Within r2SCAN+U, Co$_2$P$_3$O$_{10}$ [No. 2] is found to have a formation energy per atom of -2.1 eV atom⁻¹. Within DFT (r2SCAN), KCuPO4 [P21] is found to have a magnetic moment of 0.0 μB/atom. Within r2SCAN + spin-orbit coupling, PtPdNi$_2$ [No. 123] is found to have a magnetocrystalline anisotropy constant of -4.26 MJ/m³ and a spin-only saturation magnetization μ₀M_s of 0.57 T. Within hybrid DFT (HSE06), Nb$_2$Na$_2$Se$_3$S [No. 156] is found to have a calculated electronic band gap of 1.0 eV. melt-quenched amorphous Ge$_{45}$Sb$_{17}$Se$_{28}$Te$_{10}$ was studied in r2SCAN+rVV10 (remark: a learned potential made the glass), where its specific heat capacity in the harmonic approximation at 100 K equals 0.205 J g⁻¹ K⁻¹, its specific heat capacity in the harmonic approximation at 150 K equals 0.240 J g⁻¹ K⁻¹, its specific heat capacity in the harmonic approximation at 200 K equals 0.257 J g⁻¹ K⁻¹, its specific heat capacity in the harmonic approximation at 250 K equals 0.265 J g⁻¹ K⁻¹, its specific heat capacity in the harmonic approximation at 300 K equals 0.270 J g⁻¹ K⁻¹ and its specific heat capacity in the harmonic approximation at 400 K equals 0.276 J g⁻¹ K⁻¹. Within MS-PBEl, IrRhMo$_2$ [No. 47] (remark: doubtful: it includes the strain energy of another functional's geometry) is found to have a formation energy per atom of -0.3 eV atom⁻¹. Within DFT (r2SCAN), GaCuPdNi [No. 119] is found to have a reflectance at 450 nm of 57 %, a reflectance at 550 nm of 54 %, a reflectance at 633 nm of 60 % and a reflectance at 650 nm of 61 %. A (211)-oriented surface of Al$_4$Ir$_3$Os [No. 229] was studied in DFT (r2SCAN), where its vacuum work function equals 4.8 eV. Within r2SCAN+rVV10, Cs2GeCl6 [Fm-3m] is found to have a compression modulus of 16 GPa. Ga$_3$Fe$_2$ [No. 164] (double counting: fixed, kelvin: 600) was studied in r2SCAN+DMFT at 600 K with a fixed double counting, where its magnetic-ion share of the DMFT DOS at the gap edge where that share is smaller (0 if gapless or if a wide band sets the gap) equals 0.00 %. Within r2SCAN+rVV10, C$_{10}$H$_4$F$_2$O$_2$S [No. 62] is found to have a volume per atom of 11 Å^3/atom. Experiment gives it a volume of 11.22 Å³/atom (120 K, diffraction). CrInBi$_2$O$_6$ [No. 14] was studied in r2SCAN+U, where its stiffness coefficient c$_{11}$ equals 252 GPa, its stiffness coefficient c$_{12}$ equals 142 GPa, its stiffness coefficient c$_{13}$ equals 126 GPa, its stiffness coefficient c$_{22}$ equals 233 GPa, its stiffness coefficient c$_{23}$ equals 119 GPa and its stiffness coefficient c$_{33}$ equals 258 GPa. Vanadium on the Ta site in monoclinic rubidium tantalate [No. 12] (on the 4i (0.26, 0, 0.7) site) was studied in DD-RSH-CAM, where its (0/+1) defect level above the top of the valence band equals 2.44 eV, its (0/+1) defect level below the bottom of the conduction band equals 4.56 eV, its (-1/0) defect level above the top of the valence band equals 2.84 eV and its (-1/0) defect level below the bottom of the conduction band equals 4.15 eV. RuBaGe$_2$ [No. 11] was studied in DFT (r2SCAN), where its L* (CIELAB colour) equals 75, its colour parameter a* equals 0.00, its CIELAB b* equals 4 and its C* (CIELAB color) equals 4. WSTe [No. 160] ((0001) in-plane biaxial strain of +2%, no out-of-plane cell relaxation) was studied in r2SCAN+D3(BJ) (remark: without LO-TO splitting), where its top zone-centre optical mode equals 394 1/cm. Within DFT (r2SCAN), Ni$_3$Ba$_2$N$_2$ [No. 41] is found to have a mass density of 5.90 g/cc. Within DFT (r2SCAN), Zr$_4$BN$_3$ [No. 221] is found to have an energy of the highest-frequency phonon mode of 82 meV. ZnSc$_3$O [No. 221] was studied in DFT (r2SCAN), where its ħω_p equals 3.0 eV, its rms Fermi velocity √⟨v_F²⟩ equals 0.37 ×10⁶ m/s, its electron–phonon coupling-weighted log-average phonon energy ħω_log equals 27 meV, its Allen–Dynes root-mean-square phonon frequency ω$_2$ equals 32 meV, its Eliashberg function moment 2∫ω α²F(ω) dω equals 210 meV² and its median phonon energy weighted by α²F(ω)/ω equals 27 meV. Within r2SCAN + spin-orbit coupling, TaZn$_2$LaBa$_2$O$_8$ [No. 123] (remark: The undoped crystal's own electrons and holes change the coefficient by 10 μV/K or more up to 10¹⁸ per cm³ at 300 K, up to 10¹⁹ at 600 K and up to 10²⁰ at 900 K, and the second set's often at heavier doping and lower temperature too. Those values, of which some even have their sign reversed, hang on the gap, and on giving electrons and holes the same relaxation time. r2SCAN usually makes a gap too narrow. HSE06 gives these bands a gap of 1.27 eV) is found to have a thermopower S (undoped, a direction, 300 K) of -136 μV/K, a thermopower S (undoped, a direction, 600 K) of -67 μV/K and a thermopower S (undoped, a direction, 900 K) of -42 μV/K. Within r2SCAN+rVV10, Li$_3$TeO$_4$H [No. 11] (remark: without LO-TO splitting) is found to have a top zone-centre optical mode of 3780 1/cm. Within DFT (r2SCAN), ZrBa$_3$O$_5$ [No. 71] is found to have a formation energy per atom of -3.2 eV atom⁻¹. Within DFT (r2SCAN), ZnZr$_2$B$_2$ [No. 65] is found to have a reflectance at 450 nm of 44 %, a reflectance at 550 nm of 47 %, a reflectance at 633 nm of 46 % and a reflectance at 650 nm of 46 %. Within r2SCAN+U shifted to the HSE06 gap, TaCrScO$_6$ [No. 102] is found to have a calculated optical absorption onset relative to E$_g$ of 0.01 eV, a direct optical absorption onset E$_{onset}$ at 10 μm⁻¹ of 2.15 eV, a direct absorption coefficient at 589 nm of 8.0 per μm and an ideal PCE at 0.5 μm absorber thickness (direct transitions only) of 28.0 %. In2TeS [Pmn21] (-1% uniaxial strain along [001]) was studied in DFT (PBEsol) (remark: doubtful: it relaxed to a cell whose proportions differ from the given one's by over 8%), where its lowest q = 0 optical phonon frequency ν$_{opt}$ (minus sign if imaginary) equals 31.70 1/cm, its average high-frequency dielectric constant equals 14.43 and its n$_∞$ (orientational average) equals 3.799. Ba$_4$Ge$_3$S$_9$Cl$_2$ [No. 173] was studied in DFT (PBEsol), where its volume per atom equals 27 Å^3/atom. Experimentally, it has a volume of 27.96 Å³/atom (293 K, diffraction). Within r2SCAN+U, NiNa$_2$O$_2$ [No. 36] is found to have an energy separation between the two highest valence bands of 0.00 eV. Fe4Pd3Pt2 [C2/m] was studied in DFT (r2SCAN), where its Bader partial charge averaged over Fe sites equals 0.71 e, its Bader partial charge averaged over Pd sites equals -0.38 e and its Bader partial charge averaged over Pt sites equals -0.85 e. Within DFT (r2SCAN), Ba2MgAu3Ge4 [P-4m2] is found to have a L* (CIELAB colour) of 72, a colour parameter a* of 3, a CIELAB b* of 0.00 and a C* (CIELAB color) of 3. Within anisotropic Eliashberg theory in r2SCAN, Ti$_5$ON$_4$ [No. 87] (spin-orbit: if heavy) is found to have an anisotropic Eliashberg Tc with the r2SCAN functional (incl. SOC correction, if any) of 10.6 K. Within r2SCAN with HSE06 band edges, the point defect S$_{P}$ in MgP$_2$ [No. 96] (8b site (0.02, 0.02, 0.63), under growth conditions most favorable to the defect) is found to have a formation energy E$_f$ of the defect with charge +1 for a Fermi level at the top of the valence band of 0.96 eV, a formation energy E$_f$ of the defect with charge 0 for a Fermi level at the top of the valence band of 2.35 eV and a formation energy E$_f$ of the defect with charge -1 for a Fermi level at the top of the valence band of 3.82 eV. Within DFT (r2SCAN), AuRh$_2$Ta [No. 59] is found to have a real part ε$_1$ of the complex permittivity for 633 nm light of 9.7 and an imaginary relative permittivity (2nk) at 633 nm of 28. Within r2SCAN+rVV10, SnScSe$_3$ [No. 36] is found to have an optical absorption per unit volume of a small spherical particle in water between 400 and 700 nm of 9.0 μm²/μm³ and an optical absorption per unit volume of a small spherical particle in water between 700 and 1350 nm of 3.3 μm²/μm³.